Calculated properties

Task: estimate the r2SCAN+rVV10 result for LaGa2Bi (P4/mmm).
Answer: energy above the convex hull 152 meV atom⁻¹, energy of cohesion 3.75 eV atom⁻¹, density of states at the Fermi level 0.31 per eV per atom, bare electronic specific heat coefficient γ 2.88 mJ/(mol K²), density 8.15 g/cm3 and heat of formation with spin-orbit effects included -0.535 eV atom⁻¹

Task: estimate the r2SCAN result for NiP2Ta (No. 62).
Answer: energy above the convex hull 8 meV atom⁻¹, energy of cohesion 5.59 eV atom⁻¹, density of states at the Fermi level 0.26 per eV per atom, bare electronic specific heat coefficient γ 2.48 mJ/(mol K²), density 9.18 g/cm3 and heat of formation with spin-orbit effects included -0.745 eV atom⁻¹

Task: estimate the r2SCAN+U result for Cl8Np2Rb (No. 2).
Answer: energy above the convex hull 25 meV atom⁻¹, density of states at the Fermi level 0.45 per eV per atom, bare electronic specific heat coefficient γ 11.7 mJ/(mol K²), density 4.79 g/cm3 and density of states at the Fermi level with spin-orbit coupling 0.54 per eV per atom

Task: estimate the r2SCAN result for Cu4Sc3Zr (No. 123).
Answer: energy above the convex hull 17 meV atom⁻¹, energy of cohesion 4.40 eV atom⁻¹, density of states at the Fermi level 0.63 per eV per atom, bare electronic specific heat coefficient γ 11.84 mJ/(mol K²) and density 5.85 g/cm3

When RuO2 (P42/mnm) is measured, the cohesive energy is 5.02 eV per atom (heats of formation) and the Sommerfeld coefficient is 5.13 mJ/(mol K²) (from 1.1 to 10 K, from the heat capacity, on a single crystal). When RuO2 (tetragonal, P42/mnm) is measured, the density is 6.97 g/cm³ (relative density).
Q: What does r2SCAN give for RuO2 (Pbcn)?
A: The energy above the convex hull is 49 meV atom⁻¹, the energy of cohesion is 5.14 eV atom⁻¹, the density of states at the Fermi level is 0.21 per eV per atom, the bare electronic specific heat coefficient γ is 1.47 mJ/(mol K²) and the density is 7.12 g/cm3.

Q: What does r2SCAN give for B2MoZr (No. 38)?
A: The energy above the convex hull is 80 meV atom⁻¹, the energy of cohesion is 6.64 eV atom⁻¹, the density of states at the Fermi level is 0.15 per eV per atom, the bare electronic specific heat coefficient γ is 1.40 mJ/(mol K²) and the density is 7.40 g/cm3.

Q: What does r2SCAN give for PPtRh (No. 54)?
A: The energy above the convex hull is 72 meV atom⁻¹, the energy of cohesion is 5.43 eV atom⁻¹, the density of states at the Fermi level is 0.39 per eV per atom, the bare electronic specific heat coefficient γ is 2.73 mJ/(mol K²), the density is 12.4 g/cm3 and the heat of formation with spin-orbit effects included is -0.576 eV atom⁻¹.

Q: What does r2SCAN give for AgAu2Cu2Ga2 (No. 12)?
A: The energy above the convex hull is 73 meV atom⁻¹, the energy of cohesion is 3.38 eV atom⁻¹, the density of states at the Fermi level is 0.25 per eV per atom, the bare electronic specific heat coefficient γ is 4.20 mJ/(mol K²), the density is 11.99 g/cm3 and the heat of formation with spin-orbit effects included is -0.072 eV atom⁻¹.

Task: estimate the r2SCAN+rVV10 result for AgBa2S5Zr (No. 36).
Answer: energy above the convex hull 87 meV atom⁻¹, energy of cohesion 4.92 eV atom⁻¹, density of states at the Fermi level 0.31 per eV per atom, bare electronic specific heat coefficient γ 6.57 mJ/(mol K²) and density 4.68 g/cm3

Q: What does r2SCAN give for HfRh2Ti (No. 123)?
A: The energy above the convex hull is 82 meV atom⁻¹, the energy of cohesion is 6.29 eV atom⁻¹, the density of states at the Fermi level is 1.15 per eV per atom, the bare electronic specific heat coefficient γ is 10.84 mJ/(mol K²), the density is 11.22 g/cm3 and the heat of formation with spin-orbit effects included is -0.814 eV atom⁻¹.

Task: estimate the r2SCAN result for Ag4Ga2In (No. 1).
Answer: energy above the convex hull 61 meV atom⁻¹, energy of cohesion 2.77 eV atom⁻¹, density of states at the Fermi level 0.27 per eV per atom, bare electronic specific heat coefficient γ 4.41 mJ/(mol K²) and density 8.91 g/cm3

Q: What does r2SCAN give for CuIn5Pd6 (No. 71)?
A: The energy above the convex hull is 24 meV atom⁻¹, the energy of cohesion is 3.88 eV atom⁻¹, the density of states at the Fermi level is 0.36 per eV per atom, the bare electronic specific heat coefficient γ is 10.2 mJ/(mol K²) and the density is 10.55 g/cm3.

Q: What does r2SCAN give for CO3Y4 (No. 13)?
A: The energy above the convex hull is 41 meV atom⁻¹, the energy of cohesion is 6.64 eV atom⁻¹, the density of states at the Fermi level is 0.25 per eV per atom, the bare electronic specific heat coefficient γ is 4.72 mJ/(mol K²) and the density is 5.95 g/cm3.

Q: What does r2SCAN give for AlCa3Zn8 (No. 160)?
A: The energy above the convex hull is 105 meV atom⁻¹, the energy of cohesion is 2.00 eV atom⁻¹, the density of states at the Fermi level is 0.39 per eV per atom, the bare electronic specific heat coefficient γ is 10.9 mJ/(mol K²) and the density is 5.03 g/cm3.

Q: What does r2SCAN give for Ga2InIr5Y2 (No. 127)?
A: The energy above the convex hull is 57 meV atom⁻¹, the energy of cohesion is 5.88 eV atom⁻¹, the density of states at the Fermi level is 0.41 per eV per atom, the bare electronic specific heat coefficient γ is 9.7 mJ/(mol K²), the density is 13.47 g/cm3 and the heat of formation with spin-orbit effects included is -0.661 eV atom⁻¹.

Task: estimate the r2SCAN result for Al4NbZr (No. 216).
Answer: energy above the convex hull 55 meV atom⁻¹, energy of cohesion 4.89 eV atom⁻¹, density of states at the Fermi level 0.34 per eV per atom, bare electronic specific heat coefficient γ 4.74 mJ/(mol K²) and density 4.86 g/cm3

Q: What does r2SCAN give for Ag3Y2 (No. 43)?
A: The energy above the convex hull is 89 meV atom⁻¹, the energy of cohesion is 3.60 eV atom⁻¹, the density of states at the Fermi level is 0.90 per eV per atom, the bare electronic specific heat coefficient γ is 10.60 mJ/(mol K²) and the density is 7.26 g/cm3.

Q: What does r2SCAN give for Sc2Rh2Zn (C2/c)?
A: The energy above the convex hull is 137 meV atom⁻¹, the energy of cohesion is 4.86 eV atom⁻¹, the density of states at the Fermi level is 0.54 per eV per atom, the bare electronic specific heat coefficient γ is 6.35 mJ/(mol K²) and the density is 6.92 g/cm3.

Task: estimate the r2SCAN+rVV10 result for Bi4In5Mg2 (No. 10).
Answer: energy above the convex hull 121 meV atom⁻¹, energy of cohesion 2.45 eV atom⁻¹, density of states at the Fermi level 0.39 per eV per atom, bare electronic specific heat coefficient γ 10.1 mJ/(mol K²), density 7.86 g/cm3 and heat of formation with spin-orbit effects included 0.012 eV atom⁻¹

Task: estimate the r2SCAN result for Au4Pd3Zr (No. 71).
Answer: energy above the convex hull 0.0 meV atom⁻¹, energy of cohesion 4.41 eV atom⁻¹, density of states at the Fermi level 0.28 per eV per atom, bare electronic specific heat coefficient γ 5.28 mJ/(mol K²), density 14.79 g/cm3 and heat of formation with spin-orbit effects included -0.455 eV atom⁻¹

Q: What does r2SCAN give for Al2CIrTi3 (No. 227)?
A: The energy above the convex hull is 0.0 meV atom⁻¹, the energy of cohesion is 6.05 eV atom⁻¹, the density of states at the Fermi level is 0.57 per eV per atom, the bare electronic specific heat coefficient γ is 9.45 mJ/(mol K²), the density is 6.90 g/cm3 and the heat of formation with spin-orbit effects included is -0.911 eV atom⁻¹.

Task: estimate the r2SCAN result for AlAuMoTi (No. 47).
Answer: energy above the convex hull 37 meV atom⁻¹, energy of cohesion 4.74 eV atom⁻¹, density of states at the Fermi level 0.58 per eV per atom, bare electronic specific heat coefficient γ 5.52 mJ/(mol K²), density 9.81 g/cm3 and heat of formation with spin-orbit effects included -0.431 eV atom⁻¹

Task: estimate the r2SCAN result for BaBiP2Pd4 (No. 123).
Answer: energy above the convex hull 80 meV atom⁻¹, energy of cohesion 4.06 eV atom⁻¹, density of states at the Fermi level 0.56 per eV per atom, bare electronic specific heat coefficient γ 10.48 mJ/(mol K²), density 8.08 g/cm3 and heat of formation with spin-orbit effects included -0.605 eV atom⁻¹

Q: What does r2SCAN give for Ca2HfTiP4 (P2/m)?
A: The energy above the convex hull is 31 meV atom⁻¹, the energy of cohesion is 4.94 eV atom⁻¹, the density of states at the Fermi level is 0.15 per eV per atom, the bare electronic specific heat coefficient γ is 2.80 mJ/(mol K²), the density is 4.43 g/cm3 and the heat of formation with spin-orbit effects included is -1.345 eV atom⁻¹.

Q: What does r2SCAN give for Ca3Pd8Zn (No. 160)?
A: The energy above the convex hull is 82 meV atom⁻¹, the energy of cohesion is 3.95 eV atom⁻¹, the density of states at the Fermi level is 0.61 per eV per atom, the bare electronic specific heat coefficient γ is 17.3 mJ/(mol K²) and the density is 7.90 g/cm3.

Q: What does r2SCAN give for InIrO6Pd (No. 163)?
A: The energy above the convex hull is 106 meV atom⁻¹, the energy of cohesion is 4.34 eV atom⁻¹, the density of states at the Fermi level is 0.26 per eV per atom, the bare electronic specific heat coefficient γ is 5.40 mJ/(mol K²), the density is 8.13 g/cm3 and the heat of formation with spin-orbit effects included is -0.953 eV atom⁻¹.

Task: estimate the r2SCAN result for NaCdZn2F8 (I-4).
Answer: energy above the convex hull 72 meV atom⁻¹, energy of cohesion 3.37 eV atom⁻¹, density of states at the Fermi level 0.71 per eV per atom, bare electronic specific heat coefficient γ 20.3 mJ/(mol K²) and density 4.69 g/cm3

Q: What does r2SCAN give for Ir2SnY6 (No. 71)?
A: The energy above the convex hull is 44 meV atom⁻¹, the energy of cohesion is 5.42 eV atom⁻¹, the density of states at the Fermi level is 0.55 per eV per atom, the bare electronic specific heat coefficient γ is 11.79 mJ/(mol K²), the density is 7.24 g/cm3 and the heat of formation with spin-orbit effects included is -0.725 eV atom⁻¹.

Q: What does r2SCAN give for AgGe4La2Ni3 (No. 115)?
A: The energy above the convex hull is 43 meV atom⁻¹, the energy of cohesion is 4.65 eV atom⁻¹, the density of states at the Fermi level is 0.51 per eV per atom, the bare electronic specific heat coefficient γ is 12.1 mJ/(mol K²) and the density is 7.88 g/cm3.

Task: estimate the r2SCAN+rVV10 result for CsNiScS3 (P21/m).
Answer: energy above the convex hull 62 meV atom⁻¹, energy of cohesion 4.67 eV atom⁻¹, density of states at the Fermi level 0.25 per eV per atom, bare electronic specific heat coefficient γ 3.54 mJ/(mol K²) and density 3.73 g/cm3

Task: estimate the r2SCAN result for MgRu2W (No. 123).
Answer: energy above the convex hull 45 meV atom⁻¹, energy of cohesion 5.70 eV atom⁻¹, density of states at the Fermi level 0.32 per eV per atom, bare electronic specific heat coefficient γ 3.00 mJ/(mol K²), density 11.44 g/cm3 and heat of formation with spin-orbit effects included -0.126 eV atom⁻¹

Q: What does r2SCAN give for CuGaPd (No. 156)?
A: The energy above the convex hull is 92 meV atom⁻¹, the energy of cohesion is 3.96 eV atom⁻¹, the density of states at the Fermi level is 0.33 per eV per atom, the bare electronic specific heat coefficient γ is 2.34 mJ/(mol K²) and the density is 9.73 g/cm3.